DFT results

Cl$_{5}$NpTl (C2/c) by r²SCAN+rVV10 shifted to the HSE06 gap → long-wavelength refractive index 1.89, electronic dielectric constant 3.55, index of refraction at 589 nm 1.93, birefringence Δn at long wavelengths 0.086, birefringence value (Δn) at λ = 589 nm 0.099, Abbe value 26
As$_{2}$BaLi$_{2}$ (I4/mmm) by r²SCAN shifted to the HSE06 gap → theoretical absorption onset relative to the band gap 0.56 eV, direct absorption coefficient at 589 nm 26 per μm, photovoltaic efficiency limit of a 0.5 μm film from direct optical transitions 12.6 %
Ga4P2AsSb (P3m1), -2% uniaxial strain along [1-100] by DFT (r2SCAN) → softest optical mode frequency at q = 0 (negative if unstable) 43.44 cm^-1
Cs$_{4}$S$_{4}$V (P4$_{2}$/nmc) by r²SCAN+rVV10 (remark: the magnetic order is undecided) → largest atomic magnetic moment 0.88 Bohr magnetons, magnetisation μ$_{0M}$ 0.04 T, ferromagnetic stabilization energy relative to the lowest competing magnetic order 0.0 meV per magnetic atom
AlH$_{5}$Sr (Pbcm), at T = 300 K by DFT (r2SCAN) → κ$_{lat}$ 4.6 W/(m·K), lattice thermal conductivity κ$_{pure}$ of isotopically pure material 4.7 W/(m·K), lattice thermal conductivity κ$_{L}$ for 100 nm grains 3.2 W/(m·K), thermal diffusivity of the lattice 2.6 mm²/s, ρc_v 1.78 MJ/(m³ K), anharmonic linewidth/frequency (heat-capacity-weighted, %) 2.5
melt-quenched amorphous Hf$_{16.4}$W$_{8.9}$Ba$_{7.6}$O$_{67.1}$ by r²SCAN+rVV10 (remark: a learned potential made the glass) → high-frequency dielectric constant 3.72, static dielectric constant 15.4
CrPdTi$_{2}$ (P4/mmm) by DFT (r2SCAN) → reflectance at 450 nm 54 %, reflectance at 550 nm 51 %, reflectance at 633 nm 54 %, reflectance at 650 nm 55 %
MoCrFe (R-3m) by DFT (r2SCAN) → ρ × λ (worst axis) 16.9 ×10⁻¹⁶ Ω m², charge-current spin polarization P$_{j}$ 17 %
Br$_{5}$CoKPb (C2/c) by r²SCAN+U+rVV10 → energy above the convex hull 58 meV atom⁻¹, ρ 4.22 g/cm3, ΔE$_{f}$ with SOC -1.063 eV atom⁻¹
BiO$_{6}$TeY (P$\bar{3}$1c), holes by r²SCAN with spin–orbit coupling → maximum PF/τ at 600 K 13 ×10¹⁰ W/(m K² s), maximum PF/τ at 900 K 20 ×10¹⁰ W/(m K² s)
As$_{4}$Mg$_{2}$Sr$_{3}$ (C2/m) by r²SCAN+rVV10 → reflectance at 450 nm 35 %, reflectance at 550 nm 31 %, reflectance at 633 nm 29 %, reflectance at 650 nm 29 %
Al$_{2}$Pt$_{3}$Y (P6$_{3}$/mmc) by DFT (r2SCAN) → ΔH$_{f}$ -1.26 eV atom⁻¹
HgMgP$_{4}$Sn$_{2}$ (I$\bar{4}$), La atom occupying a Hg lattice site, in the growth limit that most favours this defect by r²SCAN+rVV10 with HSE06 band edges → E$_{form}$ (E$_{F}$ at midgap) 1.36 eV
monoclinic ZrO2 (P21/c), F on O's site next to N on O's site by PBE0 (remark: F_O–N_O(+6) may not be converged; F_O–N_O(+5) may not be converged) → transition level (6+/5+) above E$_{v}$ 1.19 eV
Ag$_{2}$MgS$_{4}$Si (I$\bar{4}$), P atom occupying a Si lattice site, in the growth limit that most favours this defect by r²SCAN with HSE06 band edges → E$_{form}$ (E$_{F}$ at midgap) 1.06 eV
Al$_{3}$CuPd$_{2}$Zn$_{3}$ (P$\bar{6}$2m) by DFT (r2SCAN) → modulus of elasticity in shear 50.5 GPa, elastic modulus (E) 134 GPa, Poisson's ratio 0.33, ρ 7.21 g/cm3, bulk modulus 131 GPa, Ranganathan–Ostoja-Starzewski anisotropy index 0.10
Cl$_{6}$HgNaNp (P312) by hybrid DFT (HSE06) → theoretical smallest direct gap 1.07 eV
Sr4IrPd (C2/c), (001) surface, 12.8 Å film by PET-MAD-S 1.6 (machine-learned potential) → specific surface energy 0.44 J m⁻²
GaHgSbTe (R3m), conduction electrons by r²SCAN with spin–orbit coupling (remark: The undoped crystal's own electrons and holes change the coefficient by 10 μV/K or more up to 10¹⁸ per cm³ at 300 K, up to 10¹⁹ at 600 K and up to 10¹⁹ at 900 K, and the second set's often at heavier doping and lower temperature too. Those values hang on the gap, and on giving electrons and holes the same relaxation time. r2SCAN can close a real gap. HSE06 gives these bands a gap of 0.01 eV) → maximum PF/τ at 300 K 7.9 ×10¹⁰ W/(m K² s), maximum PF/τ at 600 K 27 ×10¹⁰ W/(m K² s), maximum PF/τ at 900 K 51 ×10¹⁰ W/(m K² s)
AlFeO$_{5}$Ti (Cmc2$_{1}$), at T = 300 K by r²SCAN+U → cutoff frequency for 50% of the phonon heat transport in 100 nm grains 110 cm^-1, cutoff frequency for 90% of the phonon heat transport in 100 nm grains 291 cm^-1
c-boron nitride, N interstitial by r²SCAN with HSE06 band edges → acceptor level (0/-) above E$_{v}$ 3.82 eV, acceptor level (0/-) below E$_{c}$ 1.98 eV
La5CoAu2N (Cmc21) by DFT (r2SCAN) → N(E$_{F}$) with SOC 0.66 per eV per atom
Ba$_{2}$CuMg (R3m) by DFT (r2SCAN) → density of states within about 0.2 eV of the Fermi energy 0.854 states/eV per atom, mean Fermi velocity ⟨v$_{F}$⟩ 3.748 10⁵ m/s, directionally averaged bare plasma frequency 3.179 eV, ab-plane unscreened plasma frequency 3.345 eV, Drude plasma energy ħω_p along the c axis 2.819 eV, ⟨ρλ⟩ (orientational average) 22.44 10⁻¹⁶ Ω m²
MoO$_{4}$Zr (C2/m) by r²SCAN+U → conduction-band effective mass 2.50 m_0
Cd$_{2}$HgMgSe$_{4}$ (I$\bar{4}$2m) by hybrid DFT (HSE06) → theoretical smallest direct gap 1.61 eV
As$_{16}$Ca$_{11}$Si$_{9}$ (P1) by DFT (r2SCAN) → m$_{h}$* at 6° from [110] 1.6 m_0, m$_{h}$* at 7° from [1$\bar{1}$0] 5.0 m_0
melt-quenched amorphous Si$_{29.6}$Sc$_{4.4}$O$_{65.9}$ by DFT (r2SCAN) (remark: a learned potential made the glass) → formation energy E$_{f}$ -2.995 eV atom⁻¹
As$_{4}$HfScSr$_{2}$ (P2/m) by r²SCAN+rVV10 → ρ × λ (worst axis) 54.0 ×10⁻¹⁶ Ω m²
In3PAs2 (Imm2), (100) surface, 6.4 Å film by DFT (r2SCAN) → theoretical bandgap 0.80 eV; vs observed: bulk In3PAs2 (alloy, F-43m): band gap 0.7 eV (0 K, transmission edge and photoluminescence)
InCrSe3 (P21/m) by r²SCAN+rVV10 → conduction-band effective mass 0.73 m_0
Mn$_{2}$Sb$_{3}$Te (Pm), (101) slab, Te termination above Sb by DFT (r2SCAN) → work function Φ 4.98 eV
Cu4SnGeS6 (Cm), +2% biaxial strain in the (100) plane by PET-OMat-S (machine-learned potential) → softest optical mode frequency at q = 0 (negative if unstable) 54.59 cm^-1